Simulation summary

r2SCAN run on triclinic GdSrBaSbO6 (space group P-1) finished: E_hull = 14 meV atom⁻¹, atomisation energy per atom = 5.63 eV/atom, mass density = 6.71 g/cc, DFT+SOC formation energy = -2.882 eV/atom
r2SCAN run on rhombohedral PtMgO3 (space group R3c) finished: mean longitudinal optical phonon energy = 73 meV
r²SCAN+rVV10 run on amorphous HfO2–ZnO (63 mol% HfO2, 37 mol% ZnO) (remark: a learned potential made the glass) finished: ρ = 8.264 g/cc, Young's modulus of elasticity = 120.763 GPa, average cation coordination number = 5.566, average bond length d_avg = 2.069 Å, ΔE_form = -3.095 eV/atom
r2SCAN run on orthorhombic Nb2MgS4 (space group Pnnm) finished: first-order pressure coefficient of the electronic gap = 7.1 meV/GPa, calculated dE_g/d ln V = -0.65 eV, calculated slope of the minimum direct gap vs. ln(V/V_0) = -0.83 eV, modulus of hydrostatic compression = 92.2 GPa
r2SCAN run on hexagonal SnGa5Sr3Ba2 (space group P-6m2) (remark: metallic, and in good metals electrons carry most of the heat) finished: ratio of bulk to shear moduli (K/G) = 1.53, speed of sound (longitudinal) = 3.64 km s⁻¹, v_t = 2.15 km s⁻¹, Debye velocity = 2.39 km s⁻¹, Debye temp. = 231 K, minimal lattice thermal conductivity (k_min) = 0.47 W/(m K)
r²SCAN+rVV10 run on amorphous Ge36Si17As16Te31 (remark: a learned potential made the glass; its conductivities tend to be high) finished: minimum thermal conductivity at room temperature (Cahill-Pohl model) = 0.40 W/(m K), Cahill-Pohl minimum thermal conductivity at high temperature = 0.41 W/(m K), longitudinal elastic wave speed = 3.16 km s⁻¹, shear wave velocity = 1.80 km s⁻¹
HSE06 run on tetragonal In3ZnBa(100) surface (space group I4mm), t_film = 9.4 Å finished: E_vac − E_F = 3.56 eV
r2SCAN run on tetragonal TiHf2GeO8 (space group I-42m) finished: V/N = 10.3 Å³/atom
r2SCAN run on SmScO3 (space group Pnma) finished: V/N = 12.7 Å³/atom [experiment: volume = 12.70 Å³/atom (diffraction)]
PBEsol run on trigonal TlPdYb (space group P31m), indium at the thallium position, site fraction 1/9 finished: ΔE_sub = -0.39 eV
r²SCAN+rVV10 with HSE06 band edges run on tetragonal tin dioxide (110)/silicon carbide (110) [F-43m] finished: band offset VBM(film) − VBM(substrate) = -1.79 eV, band offset CBM(film) − CBM(substrate) = -1.16 eV
r2SCAN run on ZnBeSe2 (space group Pmn21) finished: one-dimensional r.m.s. amplitude of vibration of zinc atoms at 0 K = 0.047 Å, one-dimensional r.m.s. amplitude of vibration of beryllium atoms at 0 K = 0.070 Å, one-dimensional r.m.s. amplitude of vibration of selenium atoms at 0 K = 0.040 Å
TASK run on In4PAs2Sb (space group I-4) finished: calculated VBM–CBM gap = 0.63 eV
r2SCAN run on tetragonal SnPtMg2Sr (space group I4mm) finished: ε_1 at 633 nm = -5.4, imaginary part of the dielectric function at 633 nm = 14
r²SCAN+rVV10 run on monoclinic InTl2Rb3I6 (space group C2/m) finished: Bader partial charge averaged over Rb sites = 0.82 e, Bader partial charge averaged over Tl sites = 0.60 e, Bader partial charge averaged over In sites = 0.64 e, Bader partial charge averaged over I sites = -0.72 e
r2SCAN run on tetragonal RuCr2Ta3 (space group P4/mmm) finished: avg. Bader vol. (Ta) = 15.2 Å³, avg. Bader vol. (Cr) = 13.1 Å³, avg. Bader vol. (Ru) = 18.3 Å³